Computed values

Calculations on P-doped ZnTe (10^18 cm⁻³) grown at 1000 °C with an anion share of 0 with VASP (PBEsol with hybrid band edges) yield a log10 of the holes per cm³ of 17.86, an acceptor level of 0.0447 eV, a log10 of the solubility per cm³ of 19.54 and a supersaturation of -0.752 eV.

Measurements on Y2C (R-3m) at ambient pressure find a band gap of 0 eV (metallic, no gap). Calculations on Y2C (R-3m) (at 6 GPa) with r²SCAN yield a computed band gap of 0.00 eV.

Experimentally, V3Si (Pm-3n) has a volume of 13.03 Å³/atom (diffraction). Calculations on cubic V3Si with r²SCAN yield a volume of 12.8 Å³ per atom.

Measurements on Pt3Sc (Pm-3m) find a volume of 15.45 Å³/atom (diffraction). With r²SCAN, we obtain for Cu3Au-type Pt3Sc a volume of 15.8 Å³ per atom.

With r²SCAN, we obtain for RhLaTe (R3m) an energy of formation of -1.27 eV per atom.

Calculations on TaWC2 (P63mc) with r²SCAN yield an energy of formation of -0.37 eV per atom.

Calculations on ZnAg2Zr (Fm-3m) (using the ZrCu2Zn cell parameters) with LDA yield a density of states within about 0.2 eV of the Fermi level of 0.285 states/eV per atom and a mean Fermi velocity of 6.487 10⁵ m/s.

With r2SCAN+rVV10, we obtain for HgSbAsS4 (P1) a lowest optical vibration of 51 cm⁻¹, a highest vibration at Γ, with the longitudinal shift of 382 cm⁻¹ and a total width of the hyperbolic ranges of 171 cm⁻¹.

Calculations on Ce2FeRu3 (R-3m) with r²SCAN yield a volume of 17.5 Å³ per atom.

With HSE06, we obtain for PdSnI6 (P-31c) a computed band gap of 0.00 eV.

With r²SCAN, we obtain for BiLi2NaO4 (P2/c) a volume of 13.1 Å³ per atom.

In the lab, unstrained PdTe (NiAs-type hexagonal, P63/mmc) shows a resistivity of 61.7 μΩ cm (single crystal, 300 K, four-probe resistivity). Calculations on kotulskite (PdTe) (-3.6% axial strain in the [0001] direction) with PBEsol yield a resistivity at 300 K of 19.7 μΩ cm.